Simulation summary

Calculations on IrSeBr [Pmmn, no. 59] with r²SCAN+rVV10 yield a volume of 23.2 Å³/atom.

Calculations on hexagonal La$_{2}$O$_{3}$ (-2.4% strain applied along the [0001] axis) with LAK yield an electron effective mass of 1.24 m_e.

With r²SCAN+rVV10, we obtain for PbAl$_{2}$B$_{2}$O$_{7}$ [R32, no. 155] a hole mass (harmonic mean over directions) of 2.913 m_e.

Calculations on the rubidium potassium bismuth arsenide RbKBiAs [P2$_{1}$2$_{1}$2$_{1}$, no. 19] with r²SCAN+rVV10 yield a density of 4.54 g/cm³, an energy above competing phases of 19 meV/atom and a cohesive energy of 2.36 eV/atom.

With DFT (PBE), we obtain for K3AuO [Pm-3m] (at 3 GPa) a volume of 26.7 Å³/atom. Experiment gives K3AuO (Pm-3m) at ambient pressure a volume of 28.78 Å³/atom (diffraction).

Calculations on the gold gallium antimonide Au$_{2}$Ga$_{5}$Sb [P$\bar{3}$m1, no. 164] with r²SCAN+rVV10 yield a highest plasma frequency of any direction of 4.75 eV and a difference between the highest and the lowest plasma frequency of 2.81 eV.

Calculations on RbO$_{3}$F [R3m, no. 160] with DFT (PBEsol) (remark: doubtful: the cell is unstable against strain in DFT) yield an elastic constant C11 of -111.9 GPa, an elastic constant C12 of 155.4 GPa, an elastic constant C13 of 4.10 GPa, an elastic constant C33 of 13.23 GPa and an elastic constant C44 of -11.20 GPa.

Calculations on intermetallic TaRhCo$_{2}$ [P4/mmm, no. 123] with DFT (PBEsol) yield a formation energy of -0.37 eV/atom.

With r2SCAN meta-GGA, we obtain for Li7AuN2 [Cmmm] a density of 3.56 g/cm³, an energy above competing phases of 15 meV/atom and a cohesive energy of 2.85 eV/atom.

With r2SCAN meta-GGA, we obtain for NbNiB2 [Pnma] a magnetic moment of 0.00 μB/atom.

Calculations on TiNiSn [F-43m] (on the lattice of HfNiSn) with PW91 yield a lowest optical phonon at the zone centre (negative if imaginary) of 183.1 cm⁻¹.

With r2SCAN meta-GGA, we obtain for KPrSiSe4 [P21] a formation energy of -1.46 eV/atom.

Calculations on RbTh2Se6 [Immm] with r2SCAN meta-GGA yield a magnetic moment of 0.00 μB/atom.

Calculations on ordered Nb$_{0.5}$Ta$_{0.5}$Al [I4/mmm, no. 139] with DFT (PBE) yield a volume of 16.8 Å³/atom.

With optB86b-vdW, we obtain for TiMoGe$_{2}$Si$_{2}$ [C2, no. 5] (remark: doubtful: it includes the strain energy of another functional's geometry) a formation energy of -0.36 eV/atom.

Calculations on FeVO$_{3}$F [Cc, no. 9] with r²SCAN+U yield a largest atomic moment of 3.89 μB, a magnetisation of 0.00 T and a lead of parallel spins over the best other order of -103.4 meV per magnetic atom.